Experimental results

Task: give the experimental result for K3CaV5O15 (Cmme, Z = 8, diffraction).
Answer: unit cell volume 3177 Å³

Task: give the experimental result for B (tetragonal, P42/nnm, 50 atoms per cell).
Answer: unit cell volume 388.6 Å³

Q: What unit cell volume has been measured for NaCdIn2P3O12 (C2/c, 76 atoms per cell, diffraction)?
A: 965.4 Å³.

Task: give the experimental result for Ba2Br2O (Ibam, Z = 4, re-indexed published powder X-ray pattern).
Answer: unit cell volume 622.5 Å³